Experimental results

KGeAuS3 (P21/c, Z = 8, diffraction) | measured | unit cell volume 1208 Å³, or 25.17 Å³ per atom
KC6O7N3H2 (P21/m, Z = 2, 295 K, diffraction) | measured | unit cell volume 453.5 Å³, or 11.93 Å³ per atom
YbInAu2 (Heusler type, Fm-3m, Z = 4, 298 K, cubic cell doubled relative to CsCl cell) | measured | unit cell volume 322.8 Å³, or 20.18 Å³ per atom
MoN (P63mc, 16 atoms per cell, powder, neutron diffraction) | measured | unit cell volume 160.1 Å³, or 10.01 Å³ per atom
ErH8C4NO8 (P21, Z = 2, 290 K, diffraction) | measured | unit cell volume 427.6 Å³, or 9.72 Å³ per atom
K2SrCdSb2 (Pmc21, 12 atoms per cell, X-ray diffraction) | measured | unit cell volume 396.3 Å³, or 33.02 Å³ per atom
HgBa2CaCu2O6 (Hg-1212, P4/mmm, 12 atoms per cell, X-ray powder diffraction) | measured | unit cell volume 189.5 Å³, or 15.79 Å³ per atom
SrS (Fm-3m, 8 atoms per cell) | measured | unit cell volume 218.1 Å³, or 27.26 Å³ per atom
NbSiIr (Pnma, 12 atoms per cell, diffraction) | measured | unit cell volume 177.1 Å³, or 14.76 Å³ per atom
Be2Fe (P63/mmc, Z = 4, 300 K, experimental value quoted from Okamoto and Tanner's assessment) | measured | unit cell volume 105.7 Å³, or 8.81 Å³ per atom
Rb2TaAgS4 (Fddd, 64 atoms per cell, diffraction) | measured | unit cell volume 1897 Å³, or 29.64 Å³ per atom
VO (NaCl type, Fm-3m, Z = 4) | measured | unit cell volume 66.23 Å³, or 8.28 Å³ per atom
Cr2CuSe4 (Fd-3m, 56 atoms per cell, 293 K, diffraction) | measured | unit cell volume 1105 Å³, or 19.72 Å³ per atom
LaGeI (P-3m1, 6 atoms per cell) | measured | unit cell volume 187 Å³, or 31.17 Å³ per atom
CdGeP2 (chalcopyrite, I-42d, 16 atoms per cell, 298 K) | measured | unit cell volume 355.1 Å³, or 22.20 Å³ per atom
NiTe (hexagonal, P63/mmc, 4 atoms per cell) | measured | unit cell volume 73.04 Å³, or 18.26 Å³ per atom
CoAl2O4 (spinel, Fd-3m, 56 atoms per cell) | measured | unit cell volume 532.4 Å³, or 9.51 Å³ per atom
TmNi4Au (MgSnCu4 type, F-43m, Z = 4, X-ray powder diffraction) | measured | unit cell volume 338.2 Å³, or 14.09 Å³ per atom
TlCl (cubic, Pm-3m, 2 atoms per cell, 298 K, asymmetric X-ray film method) | measured | unit cell volume 56.73 Å³, or 28.36 Å³ per atom
Rb4LiH3S4O16 (P41, Z = 4, diffraction) | measured | unit cell volume 1718 Å³, or 15.34 Å³ per atom
Rb2KRhF6 (elpasolite, Fm-3m, 40 atoms per cell, powder) | measured | unit cell volume 699.3 Å³, or 17.48 Å³ per atom
VPNO6 (Pbca, Z = 8, diffraction) | measured | unit cell volume 1117 Å³, or 15.52 Å³ per atom
OsB2 (orthorhombic OsB2 type, Pmmn, Z = 2, 300 K, Pmmn setting, powder XRD) | measured | unit cell volume 54.89 Å³, or 9.15 Å³ per atom
YVO4 (zircon type, I41/amd, Z = 4, single crystal) | measured | unit cell volume 318.7 Å³, or 13.28 Å³ per atom
ZrGeTe (tetragonal ZrSiS-type, P4/nmm, Z = 2, single crystal, X-ray diffraction) | measured | unit cell volume 128.5 Å³, or 21.42 Å³ per atom
CeB4 (UB4 type, P4/mbm, Z = 4) | measured | unit cell volume 212.6 Å³, or 10.63 Å³ per atom
Ba6Ni25S27 (djerfisherite type, Pm-3m, 58 atoms per cell) | measured | unit cell volume 1017 Å³, or 17.54 Å³ per atom
YSF (α (PbFCl type), P4/nmm, 6 atoms per cell, X-ray powder diffraction) | measured | unit cell volume 96.65 Å³, or 16.11 Å³ per atom
Fe2MnSi (L2_1 full Heusler, Fm-3m, 16 atoms per cell, 300 K, powder XRD) | measured | unit cell volume 181.6 Å³, or 11.35 Å³ per atom
KHgF3 (Cmmm, Z = 2, diffraction) | measured | unit cell volume 171.5 Å³, or 17.15 Å³ per atom
Na3Mg(CO3)2Cl (northupite, Fd-3, Z = 16) | measured | unit cell volume 2750 Å³, or 13.22 Å³ per atom
K2NaCoC6N6 (P21/c, Z = 2, 296 K, diffraction) | measured | unit cell volume 546.3 Å³, or 17.07 Å³ per atom